Simulation summary

We ran r²SCAN on EuClF (P4/nmm) and found that its largest atomic moment is 6.77 μB, its magnetisation is 1.40 T and its lead of parallel spins over the best other order is 0.0 meV per magnetic atom.
Experimentally, PtS (P42/mmc) at ambient pressure has a band gap of 0.64 eV (thermal gap). We ran HSEsol on PtS (P42/mmc) (3 GPa) and found that its calculated smallest direct gap is 1.792 eV.
When cubic quadruple perovskite LaMn7O12 is calculated with PBEsol+DMFT at 600 K, the magnetic ions' share of the states at the poorer edge of the gap by DMFT, taken as 0 if there is no gap or a wide band sets it is 0.0 % and the mean lasting moment of the Mn atoms by DMFT is 3.9 μB.
In experiments on FeCr2O4 (Fddd), the band gap is 2.5 eV (single crystal, 10 K, optical conductivity onset from reflectivity). When FeCr2O4 (I41/amd) is calculated with r²SCAN, the calculated least direct gap is 0.63 eV.
When CsNbMoO6 (Ima2) is calculated with HSE06, the volume is 15.9 Å³/atom.
When Zr3MoN4 (P-6m2) is calculated with PBEsol, the resistivity at 300 K is 113.2 μΩ cm.
When LiHg2GaS4 (I-42m) is calculated with r²SCAN, the mean mass of the heavier carrier is 0.88 mₑ.
We ran r²SCAN on CaOsSi3 (103) (I4mm) and found that its surface energy is 1.46 J/m2.
When Tl2N2O3S3 (Pm) is calculated with SCAN, the calculated smallest direct gap is 1.145 eV.
When Yb2O3 (Ia-3) is measured, the density is 9170 kg/m³, or 9.17 g/cm³. We ran r²SCAN on A-type Yb2O3 and found that its density is 10.25 g/cm³, its energy above competing phases is 68 meV/atom and its cohesive energy is 5.91 eV/atom.
When CrTi2F9 (C2) is calculated with r2SCAN+U+rVV10, the calculated least direct gap is 1.45 eV.
When CsTaSe5 (P21) is calculated with r2SCAN+rVV10, the formation energy is -0.74 eV/atom.
We ran r2SCAN+rVV10 on AgCuSb2S4 (Pmn21) and found that its magnetic moment is 0.00 μB/atom.
We ran PBE on KAuI3 (C2/m) and found that its density is 4.78 g/cm³, its energy above competing phases is -7 meV/atom and its cohesive energy is 2.24 eV/atom.
When NaSnTeI (Pmm2) is calculated with an independent-particle absorption spectrum (r2SCAN+rVV10, shifted to G0W0's gap), the absorption coefficient at 1064 nm is 6.15 per μm, the birefringence at 1064 nm is 1.992, the refractive index at 1064 nm is 4.99 and the calculated height of the onset of absorption above the band gap is 0.02 eV.
We ran r2SCAN+rVV10 on KBiO2 (R-3m) and found that its density is 6.78 g/cm³ and its cohesive energy is 3.72 eV/atom.
We ran PET-MAD-S 1.6 (machine-learned potential) on Mg2Sb (Fm-3m) and found that its elastic constant C11 is 42.93 GPa, its elastic constant C12 is 39.33 GPa and its elastic constant C44 is -5.09 GPa.
We ran PBEsol on Si: silicon with 1 O and 1 H added, and 1 Si removed, in charge state −1, structure 28529f and found that its energy from the start is -1.88 eV.
We ran an independent-particle absorption spectrum (r2SCAN+rVV10, shifted to HSE06's gap) on PbHg2Br3Cl3 (R3) (gap: HSE06, wavelength: 589, thickness: 500) and found that its calculated height of the onset of absorption above the band gap is 0.34 eV, its spread of the onset of absorption between polarisations is 0.11 eV, its absorption coefficient at 589 nm is 0.00 per μm, its limiting solar efficiency of a film 500 nm thick is 12.5 %, its refractive index at 589 nm is 2.38 and its birefringence at 589 nm is 0.055.
When HfNbC2 (P4/nmm) (SL with (m, n) = (2, 2)) is calculated with PBEsol+SOC, the calculated band gap is 0.00 eV.
When PbCdSeTe (11-20) (R3m) (8.7-Å-thick slab) is calculated with PBE, the calculated band gap is 1.66 eV.
When NaMgN (P4/nmm) is calculated with r2SCAN+rVV10, the formation energy is -0.48 eV/atom.
When RbMnF5 (P4/mmm) is calculated with r2SCAN+U, the largest atomic moment is 2.44 μB, the magnetisation is 0.00 T and the lead of parallel spins over the best other order is -8.4 meV per magnetic atom.
We ran r²SCAN on NbP5O15 (C2) and found that its calculated band gap is 3.21 eV.